Simulation summary

When Cd2ScBiO6 [R3] is calculated with PBEsol (remark: without LO-TO splitting), the ω_max(Γ) is 632 cm-1.

When BaBi2O2S3Sr [Cm, #8] is calculated with PBEsol (remark: without LO-TO splitting), the ω_max(Γ) is 548 cm-1.

When Cu4Pt [I4/m, #87] is calculated with EAM (force field) (remark: without LO-TO splitting), the ω_max(Γ) is 264 cm-1.

We ran r2SCAN on Al3PSb2 [Imm2] (+4.5% biaxial strain in the (001) plane) (remark: without LO-TO splitting) and found that its ω_max(Γ) is 391 cm-1.

We ran optB86b-vdW on monoclinic bismuth manganite [C2/c, #15] (remark: without LO-TO splitting) and found that its ω_max(Γ) is 523 cm-1. Experiment gives it a highest zone-centre phonon of 628 cm⁻¹ (monoclinic distorted perovskite, single crystal, 10 K, infrared reflectivity).

When Al3C4Hf2 [P63/mmc, #194] is calculated with r2SCAN (remark: has imaginary modes; without LO-TO splitting), the ω_max(Γ) is 815 cm-1.

We ran PBEsol+D3 on AgAsCa2 [Fm-3m, #225] (remark: without LO-TO splitting) and found that its ω_max(Γ) is 188 cm-1.

We ran r2SCAN on HfNi2P2 [I4/mmm, #139] (remark: without LO-TO splitting) and found that its ω_max(Γ) is 484 cm-1.

When Au4PdY [Cmcm, #63] is calculated with SevenNet-0 (machine-learned potential) (remark: doubtful: it relaxed to a cell whose proportions differ from the given one's by over 8%; without LO-TO splitting), the ω_max(Γ) is 151 cm-1.

We ran r²SCANh on Ga2InN3 [Cc, #9] (remark: without LO-TO splitting) and found that its ω_max(Γ) is 678 cm-1.

When MgBeCd2Te4 [Cm] is calculated with PBEsol (remark: without LO-TO splitting), the ω_max(Γ) is 435 cm-1.

When Mo2Te6W [P-6m2, #187] is calculated with r²SCAN+rVV10 (remark: without LO-TO splitting), the ω_max(Γ) is 293 cm-1.

When Hf3BN2 [Immm] (-2.25% biaxial strain in the (001) plane) is calculated with HSE06 (remark: without LO-TO splitting), the ω_max(Γ) is 719 cm-1.

When Mg5TeSe4 [I-4m2] is calculated with r²SCAN+rVV10 (remark: without LO-TO splitting), the ω_max(Γ) is 327 cm-1.

When ZnBeTe2 [Pmn21] is calculated with r²SCAN+rVV10 (remark: without LO-TO splitting), the ω_max(Γ) is 486 cm-1.

When CLiTi2 [R3m, #160] is calculated with HSE06 (remark: without LO-TO splitting), the ω_max(Γ) is 658 cm-1.

We ran PET-OMAD-S+D3(BJ) (machine-learned potential) on AsGa4NP2 [I-42m, #121] (applied [110]–[001] shear of +3.6%) (remark: without LO-TO splitting) and found that its ω_max(Γ) is 553 cm-1.

We ran r2SCAN on 4H-silicon carbide (remark: without LO-TO splitting) and found that its ω_max(Γ) is 929 cm-1. In experiments on SiC (3-layer polytype, F-43m), the highest zone-centre phonon is 795 cm⁻¹ (Raman).

When AcScTeO6 [P312] is calculated with MACE-MPA-0+D3(BJ) (machine-learned potential) (remark: without LO-TO splitting), the ω_max(Γ) is 681 cm-1.

We ran PET-OMAD-S (machine-learned potential) on VMoN [P4/nmm] (on the lattice of NbMoN) (remark: without LO-TO splitting) and found that its ω_max(Γ) is 586 cm-1.

When LiS2 [P21/c, #14] is calculated with r2SCAN (remark: without LO-TO splitting), the ω_max(Γ) is 602 cm-1.

When ZnSiP [C2/m] is calculated with r2SCAN (remark: without LO-TO splitting), the ω_max(Γ) is 494 cm-1.

When Bi4P2Se3 [P-3m1] is calculated with LDA (remark: without LO-TO splitting), the ω_max(Γ) is 258 cm-1.

We ran SevenNet-0+D3(BJ) (machine-learned potential) on laitakarite (Bi4Se3) [R-3m, #166] (remark: without LO-TO splitting) and found that its ω_max(Γ) is 153 cm-1.